Researchers measured Sb2O3 (beta, orthorhombic valentinite, Pccn, 20 atoms per cell, 20 K, powder neutron diffraction) and found that its unit-cell volume is 329 Å³.